According to r²SCAN+rVV10, Zn2In2Se5 (R3m) has an electrostatic potential step across the monolayer of 3.36 eV, a layer thickness between outermost atomic planes of 13.34 angstrom, a strain ε of the layer when freed from the bulk of -0.2 %, a d_interlayer (bulk) of 16.06 angstrom and a shortest interlayer contact of 3.54 angstrom.

According to DFT (r2SCAN), Er3AmS6 (P2_1/m) (remark: 4f levels left out) has an E above hull of 10 meV atom⁻¹, a mass density of 6.78 g/cm³ and a net magnetic moment excluding 4f moments of 6 μB per formula unit.

At the DFT (r2SCAN) level, MoCo2B4 (112) (Immm) (terminated by B over CoB) shows a WF of 5.00 eV.

At the Meep, on r²SCAN level, SrGe3Si4 (R-3m) shows a wire grid polarizer contrast ratio at 365 nm of 51.8 dB and a wire-grid polarizer transmittance at 365 nm of 55 %.

At the DFT (r2SCAN) level, YPd3Ge2 (P6_3/mmc) shows a density of states at the Fermi level of 0.42 per eV per atom.

At the DD-RSH-CAM level, interstitial H in WMoS4 (Amm2) shows a charge-state transition level (+1/0) referenced to the VBM of 0.87 eV, a donor ionization energy (+1/0) of 0.71 eV, an acceptor ionization energy (0/−1) of 1.33 eV and a charge-state transition level (0/−1) under the CBM of 0.25 eV.

According to hybrid DFT (HSE06), the (101) surface of chalcopyrite BeSnAs2 (I-42d) (ending in Sn over As, from the bulk band edges) has a conduction band minimum below the vacuum level of 3.86 eV.

According to hybrid DFT (HSE06), a thin (110)-oriented layer of K2CuO2 (about 11 Å thick (on the ordered crystal's own axes)) (remark: doubtful) has a calculated Eg of 1.66 eV.

At the r²SCAN+rVV10 level, hexagonal GST147 shows a C11 of 82.1 GPa, a C12 of 19.2 GPa, a C13 of 20.0 GPa, a C33 of 37.9 GPa, a C44 of 23.8 GPa and a C14 of 11.7 GPa.

At the DFT (r2SCAN) level, Ti5Si3C (21-30) (P6_3/mcm) shows a WF of 4.62 eV.

At the DFT (r2SCAN) level, ScCu2Au (Pmmn) shows an average interband dielectric loss factor ε″ over the 800–2500 nm band of 27.

According to hybrid DFT (HSE06), Sn3Ge2C (I-4m2) (+1% uniaxial strain along [001]) has a lowest zone-centre optic mode frequency (negative when imaginary) of 52.84 cm-1.

According to DFT (r2SCAN), Sr2Ag2Zn3 (C2/m) has an imaginary dielectric function ε2 (interband only) at 3 eV of 4.5 and an imaginary dielectric function ε2 (interband only) at 5 eV of 3.0.

At the HISS level, titanium monosulphide (P6_3/mmc) (-1.6% biaxial strain in the (10-10) plane) (remark: without LO-TO splitting) shows a top zone-centre optical mode of 373 cm-1.

At the PET-MAD-S 1.6 (machine-learned potential) level, ε-dititanium nitride (P4_2/mnm) shows a maximum zone-centre vibrational frequency of the computational cell of 633.1 cm-1.

According to DFT (r2SCAN), γ-dicalcium germanate (010) has a surface energy γ of 1.13 J m⁻².

According to DFT (r2SCAN), the (110) face of terbium chromate(V) (I4_1/amd) (terminated by 2 O over TbCr, pattern: 1 of 2 that end so) has a surface energy γ of 0.81 J m⁻².

At the r²SCAN+rVV10 level, SnTe3 (P4/mmm) (remark: metallic, and in good metals electrons carry most of the heat) shows a Pugh ratio (K/G) of 3.81, a compressional wave velocity of 3.22 km s⁻¹, a shear sound velocity of 1.42 km s⁻¹, a mean sound velocity vm of 1.60 km s⁻¹, a Debye characteristic temperature of 151 K and a κL,min of 0.34 W/(m K).

According to HSE06 with spin–orbit coupling, conduction electrons in SrZr(PO4)2 (P-1) (remark: The electrons are so heavy that they may hop rather than move in bands, which the calculation assumes) has a peak τ-scaled power factor σS²/τ at room temperature of 7.0 ×10¹⁰ W/(m K² s), a peak τ-scaled power factor σS²/τ at 600 K of 10 ×10¹⁰ W/(m K² s) and a peak τ-scaled power factor σS²/τ at 900 K of 9.8 ×10¹⁰ W/(m K² s).

According to r²SCAN+rVV10, tetragonal YSi2 (001)/GaO2H (100) (remark: this method failed a lab check: work of separation) has a work of separation W_sep of 0.29 J m⁻².

At the r²SCAN+rVV10 level, C23H22BrN3O3 (P1) shows a V/N of 9.5 Å3/atom.

According to r²SCAN+U, trineptunium octoxide (Cmmm) has an average QTAIM charge of Np of 2.84 e and an average QTAIM charge of O of -1.07 e.

At the PBEsol+D3(BJ) level, BeCd4Se5 (I-4) shows a formation enthalpy of -0.52 eV atom⁻¹.

At the hybrid DFT (HSE06) level, In2GeSe (I-42d) shows a calculated Eg of 0.49 eV.

According to DFT (r2SCAN), MgSc2ON2 (P2_1/m) has a V/N of 10.9 Å3/atom.

At the DFT (r2SCAN) level, Mn3CrS6 (R-3) (at 600 K) shows a median free path of the heat carriers of 7.2 nm, a median vg (heat carriers) of 2.8 km s⁻¹ and a median relaxation time of heat-carrying phonons of 2.4 ps.

According to DFT (PBEsol), gallium orthoniobate (C2/m) has a lowest zone-centre optic mode frequency (negative when imaginary) of 106.7 cm-1, an average lattice thermal conductivity at room temperature of 8.554 W/(m K) and an isotropic average of the lattice thermal conductivity tensor at room temperature in the absence of isotopic disorder of 8.569 W/(m K).

According to DFT (r2SCAN), BaMg2AgAu4 (R-3m) has a density of states at the Fermi level of 0.31 per eV per atom.

When RuSi (P213) is measured, the band gap is 0.26 eV (electrical transport) and the density is 8.3 g/cm³ (cubic, T^4). According to r²SCANh, FeSi-type ruthenium monosilicide has a calculated smallest valence-to-conduction band separation at the same k-point of 0.83 eV, a calculated energy gap including spin-orbit interaction of 0.64 eV, a mass density of 8.32 g/cm³ and a formation energy ΔEcp relative to the most competing phases of -93 meV atom⁻¹.

At the r²SCAN+rVV10 with HSE06 band edges level, Ag (100)/InSe (0001) (P-6m2) (remark: this method failed a lab check: a barrier's change between two metals on one substrate) shows an electron injection barrier of -0.246 eV and a hole injection barrier of 1.35 eV.

At the PBEsol+D3(BJ) level, NaBaBi (F-43m) shows a calculated Eg of 0.79 eV.

At the DFT (r2SCAN) level, BaMg4In (Cmcm) shows a width of the photon-energy range with hyperbolic dispersion of 0.00 eV and an average interband dielectric loss factor ε″ over the 800–2500 nm band of 34.